Simulation summary

According to DFT-r2SCAN, NaAuGe in Imm2 has a cell volume per atom of 20.1 Å³/atom. In experiments on NaAuGe (Imm2), the volume is 20.09 Å³/atom (diffraction).

According to r²SCAN+U, CoO6Pd2Zr in Imma has a maximum local magnetic moment of 2.58 μB, a volume magnetization μ_0M of 0.00 T and a FM stabilisation energy against the most favourable competing order of -6 meV per magnetic atom.

According to DFT-r2SCAN, Ca4SiZn3 in Pmm2 has an unscreened intraband plasma energy of 3.27 eV, a minimum unscreened plasma energy over polarizations of 1.71 eV, an energy of the lowest-lying plasmon of 10.99 eV, a localized surface plasmon resonance quality factor −ε_1/ε_2 at 633 nm of 0.87, a solar absorptivity of the opaque material of 39 % and a visible light transmittance of a 10 nm film of 46 %.

At the DFT-r2SCAN level, CoNiY3 in C2/m shows an elastic modulus c11 of 97.5 GPa, an elastic modulus c12 of 49.2 GPa, an elastic modulus c13 of 36.9 GPa, an elastic modulus c22 of 84.3 GPa, an elastic modulus c23 of 38.2 GPa and an elastic modulus c33 of 81.1 GPa.

According to r²SCAN+SOC, electrons in Bi6TiO8(PO4)2 in C2 has a (PF/τ)_max (300 K) of 11 ×10¹⁰ W/(m K² s), a (PF/τ)_max (600 K) of 17 ×10¹⁰ W/(m K² s) and a (PF/τ)_max (900 K) of 21 ×10¹⁰ W/(m K² s).

At the r²SCAN+rVV10 level, CaCe3Rb4S8 in R-3m shows a calculated E_g of 0.00 eV.

According to DFT-r2SCAN, hexagonal La2O3 in P-3m1 has a G-modulus of 42.7 GPa, a Young's modulus E of 115 GPa, a Poisson's ratio of 0.34, a density of 6.58 g cm⁻³, a bulk modulus under hydrostatic loading of 116 GPa and a universal anisotropy of 2.7. In the lab, it shows a density of 6.51 g/cm³ (theoretical full density) and a bulk modulus of 113 GPa (powder, high-pressure equation of state).

According to r²SCAN+rVV10, the (110) surface of MgTe in F-43m has an E_vac − E_VBM of 6.11 eV.

At the DFT-r2SCAN level, CaGeLi2O4 in I-42m shows a √⟨u_c²⟩ of O at 298 K of 0.099 Å and an O RMS displacement ⊥ c at 298 K of 0.080 Å.

According to DFT-r2SCAN, BLa3O3S3 in P-1 (at 300 K) has a percentage ratio of third-order to harmonic forces under classical thermal sampling of 14, a four-phonon share of heat-carrying phonon scattering in per cent of 10 and a percentage contribution of tunneling to thermal conductivity of 9.

At the r²SCAN+rVV10 with HSE06 band edges level, P3_121 Te(10-10)/Pnma BaCu2S2(001) shows a ΔE_v (film relative to the substrate) of 0.59 eV and a ΔE_c (film relative to the substrate) of -1.03 eV.

At the HSE06+SOC level, p-type carriers in Ba2GaPSn in P2_1/m shows a (PF/τ)_max (300 K) of 5.1 ×10¹⁰ W/(m K² s), a (PF/τ)_max (600 K) of 14 ×10¹⁰ W/(m K² s) and a (PF/τ)_max (900 K) of 21 ×10¹⁰ W/(m K² s).

At the PET-OMat-S (machine-learned potential) level, Au2CeSn2 in I4/mmm (remark: doubtful: it relaxed to a cell whose proportions differ from the given one's by over 8%) shows a cell volume per atom of 25.3 Å³/atom.

At the a photodiode's simulation (drift-diffusion, with HSE06's gap and carriers and r²SCAN's spectrum) level, Al2SiTe in I-42d shows a bandwidth-efficiency product of 0.00 GHz.

According to r²SCAN+rVV10, HfTe3 in P21/m has an elastic modulus c46 of 0.0 GPa.

According to r²SCAN+U, BaBr6CeLi in P-31c has a magnitude of e²qQ/h at the Ba site of 5.60 MHz, a highest nuclear quadrupole resonance frequency of barium of 2.80 MHz, an electric field gradient V_zz at Br of -7.25 ×10²¹ V/m², a η_Q(Br) of 0.82, a magnitude of e²qQ/h at the Br site of 54.1 MHz and a highest nuclear quadrupole resonance frequency of bromine of 30.0 MHz.

According to r²SCAN+rVV10, AgSe3SrY in Pnma has an electron band mass of 0.73 m₀.

According to DFT-HSE06, As5Nb4Rh5 in I-4 has a calculated E_g of 1.47 eV.

According to r²SCAN+rVV10 with HSE06 band edges, N on the Se site in antimonselite (Sb2Se3) (site 4c at 0.24 0.25 0.23, in the growth that favours it most) (remark: The perfect crystal gains by a distortion that a defect or a carrier set off in another calculation, so it is probably unstable at 0 K, and these numbers are for the undistorted form) has a defect formation energy at the valence band maximum (q = +1) of 2.58 eV and a defect formation energy at the valence band maximum (q = -1) of 3.47 eV.

At the DFT-r2SCAN level, Mg3(AsO4)2 in I-4 shows an energy above the convex hull of 0.0 meV per atom, a cohesive energy of the solid of 4.82 eV atom⁻¹ and a density of 4.01 g cm⁻³.

According to DFT-r2SCAN, Ba6SSe5 in C2/m has a lattice parameter a of 8.096 Å, a b lattice parameter of 14.02 Å and a lattice constant c of 8.097 Å.

According to r²SCAN+rVV10, Ag2Ba3Li3 in Cmcm (remark: the magnetic order is undecided) has a magnetic moment of 0.05 μB/atom.

At the DFT-r2SCAN level, PdSnU(0001) surface in P6_3/mmc (outermost layer PdSn, subsurface U and, on the other side, outermost layer U, subsurface PdSn) shows a surface energy averaged over both terminations of 1.29 J m-2 and a mean surface stress (f_xx + f_yy)/2 (tension positive) of 1.6 N/m.

According to DFT-r2SCAN, AuIr2La2 in Immm has an electric field gradient V_zz at La of 9.39 ×10²¹ V/m², a magnitude of e²qQ/h at the La site of 46.8 MHz and a highest nuclear quadrupole resonance frequency of lanthanum of 9.74 MHz.